Al_i in MgAl2Se4 (R-3m, No. 166) (at the chemical potential limit most favorable to the defect) was studied in r²SCAN+rVV10 with HSE06 band edges (remark: further charges may be stable), where its formation energy with Fermi level in mid gap equals 1.12 eV. Cr2OSe (P2_1/m, No. 11) was studied in r2SCAN, where its largest spin moment within a sphere equals 3.06 μB and its best other order less best altermagnet equals -27 meV per magnetic atom. BiZnF5 (C2/c) was studied in r²SCAN shifted to the HSE06 gap, where its onset of direct absorption at 1 per μm equals 5.52 eV, its calculated onset above band gap equals 0.11 eV, its onset of direct absorption at 10 per μm equals 5.73 eV, its direct absorption at 589 nm equals 0.00 per μm and its efficiency of an ideal solar cell 0.5 μm thick by direct absorption equals 0.0 %. Within PBEsol, the LiNi2Be(331) surface (Fm-3m, No. 225) (ISPIN = 1) is found to have a surface energy of 1.91 J/m2. Within r2SCAN, K2AgSbO4 (I-4) (+1% biaxial strain in the (001) plane) is found to have a strain normal to the (001) plane of -1.248 %. TaNb6Ir (Pm-3, No. 200) was studied in r2SCAN, where its reflectance (450 nm) equals 63 %, its reflectance (550 nm) equals 65 %, its reflectance (633 nm) equals 64 % and its reflectance (650 nm) equals 64 %. Within r2SCAN, Co2Rh9Pt (P4/mmm, No. 123) is found to have a states at Fermi level with spin-orbit coupling of 1.13 per eV per atom and a cohesive energy with spin-orbit coupling of 5.13 eV/atom. Within HSE12s, LaIr2Zn2B (P4/mmm) is found to have a volume of 16.5 Å³/atom. Fr4O5At (I4, No. 79) was studied in r²SCAN+rVV10, where its mean Bader basin volume (Fr) equals 37.8 Å³, its mean Bader basin volume (O) equals 17.2 Å³ and its mean Bader basin volume (At) equals 17.3 Å³. Within r2SCAN, HfO2 (P42/nmc) (+1% uniaxial strain along [110]) is found to have a volume of 11.2 Å³/atom. In experiments on unstrained HfO2 (P21/c), the volume is 11.53 Å³/atom (diffraction). Ba2UCdO6 (Fm-3m, No. 225) was studied in CAM-B3LYP, where its calculated band gap equals 7.12 eV. Within r²SCAN+rVV10, AlSiAsSe (P3m1, No. 156) (300 K) is found to have a lattice thermal conductivity (a) of 43 W/(m K), a lattice thermal conductivity (b) of 43 W/(m K) and a lattice thermal conductivity (c) of 2.4 W/(m K).